Simulation summary

Q: What does PBE give for ordered Hf0.25Ti0.75C [P4/mmm, No. 123]?
A: The DOS near EF (about ±0.2 eV) is 0.150 states/eV per atom.

Task: estimate the PBEsol result for a (11-20) slab of TaC [P63mc, No. 186] (t_film = 6.9 Å) (remark: doubtful: the average over energy may be far from the value at the Fermi level itself, and can even change the other way).
Answer: DOS near EF (about ±0.2 eV) 0.415 states/eV per atom

Task: estimate the PBEsol result for D022 VAl3 [I4/mmm] (+3% biaxial strain in the (001) plane) (remark: doubtful).
Answer: DOS near EF (about ±0.2 eV) 0.232 states/eV per atom

Task: estimate the r2SCAN result for β-Sn (at a pressure of 4 GPa).
Answer: DOS near EF (about ±0.2 eV) 0.414 states/eV per atom, Fermi-surface average of vF 13.83 10⁵ m/s, direction-averaged Drude plasma frequency 9.389 eV, in-plane Drude plasma frequency 9.593 eV, unscreened plasma frequency along c 8.966 eV and (ρλ)_avg over directions 8.363 10⁻¹⁶ Ω m²

Q: What does PBEsol give for a two-dimensional structure of Si (parallel bilayer, Si-on-Si stacking)?
A: The DOS near EF (about ±0.2 eV) is 0.310 states/eV per atom.

Q: What does PBEsol give for HfTiCN [P3m1, No. 156]?
A: The DOS near EF (about ±0.2 eV) is 0.396 states/eV per atom, the Fermi-surface average of vF is 4.093 10⁵ m/s, the shear modulus (VRH average) is 151.9 GPa, the Young's modulus E in the Hill approximation is 380.8 GPa, the elastic stiffness coefficient c11 is 495.3 GPa and the elastic stiffness coefficient c12 is 152.9 GPa.

Q: What does r2SCAN give for Cu3Au-type SnPt3 (+2% equibiaxial strain in (001))?
A: The DOS near EF (about ±0.2 eV) is 0.254 states/eV per atom, the Fermi-surface average of vF is 3.608 10⁵ m/s, the direction-averaged Drude plasma frequency is 2.452 eV, the in-plane Drude plasma frequency is 2.367 eV, the unscreened plasma frequency along c is 2.614 eV and the (ρλ)_avg over directions is 33.80 10⁻¹⁶ Ω m².

Q: What does PBE+SOC give for ZrHfCN [P4/mmm, No. 123]?
A: The DOS near EF (about ±0.2 eV) is 0.234 states/eV per atom and the Fermi-surface average of vF is 8.471 10⁵ m/s.

Q: What does LDA give for C15 Bi2Rb (same cell size and shape as KBi2) (remark: doubtful)?
A: The DOS near EF (about ±0.2 eV) is 0.285 states/eV per atom.

Task: estimate the r2SCAN result for a two-dimensional structure of TiSSe (2L, θ = 180°, Se atop S).
Answer: DOS near EF (about ±0.2 eV) 0.186 states/eV per atom

Task: estimate the PBEsol result for B1 ScS (at a pressure of 7.5 GPa).
Answer: DOS near EF (about ±0.2 eV) 0.463 states/eV per atom, Fermi-surface average of vF 8.012 10⁵ m/s, shear modulus (VRH average) 70.07 GPa, Young's modulus E in the Hill approximation 180.5 GPa, elastic stiffness coefficient c11 353.1 GPa and elastic stiffness coefficient c12 36.15 GPa

Task: estimate the PBE result for A15 GaNb3 [Pm-3n, No. 223] (same cell size and shape as Nb3Sb).
Answer: DOS near EF (about ±0.2 eV) 1.668 states/eV per atom

Q: What does r2SCAN give for NbVCB [P3m1, No. 156]?
A: The DOS near EF (about ±0.2 eV) is 0.439 states/eV per atom, the Fermi-surface average of vF is 5.529 10⁵ m/s, the direction-averaged Drude plasma frequency is 6.034 eV, the in-plane Drude plasma frequency is 5.886 eV, the unscreened plasma frequency along c is 6.320 eV and the (ρλ)_avg over directions is 7.918 10⁻¹⁶ Ω m².

Q: What does revPBE give for beta1-Ni3Si (remark: doubtful)?
A: The DOS near EF (about ±0.2 eV) is 0.464 states/eV per atom.

Measurements on Ti (P63/mmc) find a plasma energy of 2.52 eV (Drude fit by eye to infrared optical constants).
Q: What does PBEsol give for alpha-Ti [P63/mmc, No. 194]?
A: The DOS near EF (about ±0.2 eV) is 1.053 states/eV per atom, the Fermi-surface average of vF is 2.552 10⁵ m/s, the direction-averaged Drude plasma frequency is 3.937 eV, the in-plane Drude plasma frequency is 3.892 eV, the unscreened plasma frequency along c is 4.027 eV and the (ρλ)_avg over directions is 11.36 10⁻¹⁶ Ω m².

Task: estimate the r2SCAN result for MoNbTa [I4mm, No. 107] (same cell size and shape as TaWMo).
Answer: DOS near EF (about ±0.2 eV) 0.837 states/eV per atom, Fermi-surface average of vF 5.544 10⁵ m/s, direction-averaged Drude plasma frequency 7.452 eV, in-plane Drude plasma frequency 7.952 eV, unscreened plasma frequency along c 6.334 eV and (ρλ)_avg over directions 6.351 10⁻¹⁶ Ω m²

In the lab, La (Fm-3m) shows a C11 of 34.5 GPa (fcc, single crystal, 298 K, metastable fcc phase) and a C12 of 20.4 GPa (fcc, single crystal, 298 K, metastable fcc phase). In the lab, La (dhcp, P63/mmc) shows a shear modulus of 14.9 GPa. In the lab, La (hexagonal, P63/mmc) shows a Young's modulus of 38.4 GPa (298 K).
Q: What does PBEsol give for β-La?
A: The DOS near EF (about ±0.2 eV) is 1.766 states/eV per atom, the Fermi-surface average of vF is 4.536 10⁵ m/s, the shear modulus (VRH average) is 17.42 GPa, the Young's modulus E in the Hill approximation is 42.88 GPa, the elastic stiffness coefficient c11 is 42.62 GPa and the elastic stiffness coefficient c12 is 18.53 GPa.

Task: estimate the r2SCAN result for Al2TaTi [P4/mmm, No. 123].
Answer: DOS near EF (about ±0.2 eV) 0.598 states/eV per atom, direction-averaged Drude plasma frequency 5.245 eV, in-plane Drude plasma frequency 5.276 eV, unscreened plasma frequency along c 5.183 eV, (ρλ)_avg over directions 10.39 10⁻¹⁶ Ω m² and basal-plane ρλ 9.908 10⁻¹⁶ Ω m²

Task: estimate the r2SCAN+SOC result for PbGe [F-43m, No. 216].
Answer: DOS near EF (about ±0.2 eV) 0.125 states/eV per atom

Experiment gives MgB2 (P6/mmm) a plasma energy of 6.3 eV (in the basal plane, 295 K, ellipsometry and reflectivity) and a plasma energy of 6.3 eV (roughly, along c, from the spectral weight below 1.7 eV, at room temperature, by ellipsometry and reflectivity, on a single crystal).
Q: What does PBE give for AlB2-type MgB2 [P6/mmm, No. 191]?
A: The DOS near EF (about ±0.2 eV) is 0.234 states/eV per atom, the Fermi-surface average of vF is 8.393 10⁵ m/s, the direction-averaged Drude plasma frequency is 7.017 eV, the in-plane Drude plasma frequency is 7.155 eV, the unscreened plasma frequency along c is 6.731 eV and the (ρλ)_avg over directions is 9.136 10⁻¹⁶ Ω m².

Task: estimate the MS2 result for SnPdAu2 [P-6m2, No. 187].
Answer: DOS near EF (about ±0.2 eV) 0.472 states/eV per atom and Fermi-surface average of vF 7.148 10⁵ m/s

Q: What does optB86b-vdW give for VTi2CN2 [I4/mmm, No. 139]?
A: The DOS near EF (about ±0.2 eV) is 0.415 states/eV per atom.

Q: What does PW91 give for WPdSi [F-43m]?
A: The DOS near EF (about ±0.2 eV) is 1.712 states/eV per atom and the Fermi-surface average of vF is 2.299 10⁵ m/s.

Q: What does LDA give for SnAuSc [P63/mmc, No. 194]?
A: The DOS near EF (about ±0.2 eV) is 0.834 states/eV per atom.